Within DFT (r2SCAN), TlHf5N4 (R-3m) is found to have a bulk modulus of 206 GPa.
Hf3AlN (Cmcm) was studied in DFT (r2SCAN), where its bulk modulus equals 163 GPa. When Hf3AlN (phase not stated) is measured, the bulk modulus is 149 GPa (ceramic).
Within DFT-PBEsol, Ta6FeRu (C2/m) (m/n superlattice, m = 2, n = 2) is found to have a bulk modulus of 234 GPa.
Within DFT (r2SCAN), barium magnesium carbonate (R-3c) is found to have a bulk modulus of 78 GPa. As measured, it has a bulk modulus of 66.2 GPa (single crystal, single-crystal X-ray diffraction in a diamond-anvil cell).
protoamphibole Mg7Si8O22F2 was studied in DFT (r2SCAN), where its bulk modulus equals 94 GPa.
Within revPBE, L12 trinickel aluminide is found to have a bulk modulus of 172 GPa. Experimentally, Ni3Al (Pm-3m) has a bulk modulus of 170 GPa.
Within DFT (r2SCAN), NbRu2Pt (P4/mmm) is found to have a bulk modulus of 291 GPa.
Within DFT (r2SCAN), beta-sodium gallate is found to have a bulk modulus of 82 GPa.
MgGa2Te3Se (P1) was studied in r²SCAN+rVV10, where its bulk modulus equals 34 GPa.
ScAuGa5 (P4/mmm) was studied in DFT (r2SCAN), where its bulk modulus equals 85 GPa.
lead metastannate (R3c) was studied in r²SCAN+rVV10, where its bulk modulus equals 144 GPa.
Within DFT (r2SCAN), NiBeP (F-43m) is found to have a bulk modulus of 169 GPa.
Within MACE-MPA-0 (machine-learned potential), AuAg (P21/m) is found to have a bulk modulus of 100 GPa.
Within DFT-PBEsol, SrMgSn (Pnma) is found to have a bulk modulus of 40 GPa.
Within DFT (r2SCAN), skutterudite ThOs4As12 is found to have a bulk modulus of 149 GPa.
AgCrOF4 (P-1) was studied in r²SCAN+U, where its bulk modulus equals 60 GPa.